First-principles data

Task: estimate the PET-OMAD-S (machine-learned potential) result for trigonal Ge2PtS2Te (P3m1).
Answer: volume 19 Å³/atom

Q: What does GGA-PBEsol give for Sn9Ge3Si8 (C2) (+1% uniaxial strain along [001])?
A: The energy difference ΔE with respect to the unstrained lattice is 0.514 meV/atom and the σ (uniaxial, tension positive) is 0.690 GPa.

Task: estimate the r²SCAN result for m-lanthanum niobate.
Answer: magnetic moment per atom 0.0 μB per atom

Q: What does r²SCAN give for hexagonal Pb3Cd3B4O12 (P63/m) (remark: without LO-TO splitting)?
A: The highest Γ-point phonon frequency is 1341 cm-1.

Task: estimate the GGA-PBEsol result for rhombohedral VCoSc2O6 (R3).
Answer: magnetic moment per atom 0.2 μB per atom

Task: estimate the r²SCAN result for chondrodite Mg5Si2O8F2.
Answer: mean net atomic charge of Mg from Bader analysis 1.77 e, mean net atomic charge of Si from Bader analysis 3.30 e, mean net atomic charge of O from Bader analysis -1.70 e and mean net atomic charge of F from Bader analysis -0.91 e

When unstrained TaS2 (2H, P63/mmc) is measured, the highest zone-centre phonon is 404 cm⁻¹ (single crystal, 300 K, Raman spectroscopy).
Q: What does rVV10 give for rhombohedral TaS2 (tantalum disulfide) (R-3m) (uniaxial [1-100] strain of -2.4%) (remark: without LO-TO splitting)?
A: The highest Γ-point phonon frequency is 363 cm-1.

Task: estimate the r²SCAN + SOC result for orthorhombic C7H7CuINO (P212121).
Answer: r²SCAN energy gap with spin-orbit interaction 0.62 eV

Task: estimate the r²SCAN result for La2RhIrAl4 (Amm2).
Answer: 44 component of the elastic stiffness tensor in Voigt notation 19.8 GPa, 55 component of the elastic stiffness tensor in Voigt notation 44.6 GPa and 66 component of the elastic stiffness tensor in Voigt notation 74.8 GPa

Q: What does r²SCAN give for CaPtGe (Pnma)?
A: The per-atom electron population of the occupied Pt(5d) states is 9.2, the platinum 5d band centre (filled states only, Fermi level at zero) is -3.43 eV, the per-atom electron population of the occupied Ge(4s) states is 1.6, the germanium 4s band centre (filled states only, Fermi level at zero) is -8.80 eV, the per-atom electron population of the occupied Ge(4p) states is 3.3 and the germanium 4p band centre (filled states only, Fermi level at zero) is -3.10 eV.

Q: What does GGA-PBEsol give for MgNbPt2 (P4/mmm)?
A: The bulk modulus K is 178 GPa.

Task: estimate the r²SCAN result for cubic Mn8La21Si7C12 (Fm-3m).
Answer: E_f -0.4 eV/atom

Task: estimate the r²SCAN+D4 result for cubic CuBC4N4 (copper(I) tetracyanoborate) (P-43m).
Answer: lowest zone-centre optic mode frequency (negative when imaginary) 78.66 cm-1, average electronic part of the relative permittivity 3.139, n∞ (orientational average) 1.772 and ne − no 0.000

Q: What does HSE06 give for orthorhombic Ta2MgN4 (Cmcm)?
A: The calculated lowest direct bandgap is 1.86 eV, the calculated band gap in the presence of spin-orbit coupling is 1.29 eV and the calculated Eg^dir (with SOC) is 1.85 eV.

Task: estimate the vdW-DF3-opt1 result for hexagonal AlPtSr (P-62m).
Answer: DOS within ~0.2 eV of EF 0.501 states/eV per atom

Q: What does r²SCAN give for a neutral O vacancy in YMn7O12 (Im-3) (40-atom cell, from the pure elements) (remark: not the ground state)?
A: The formation energy E_f is 4.1 eV.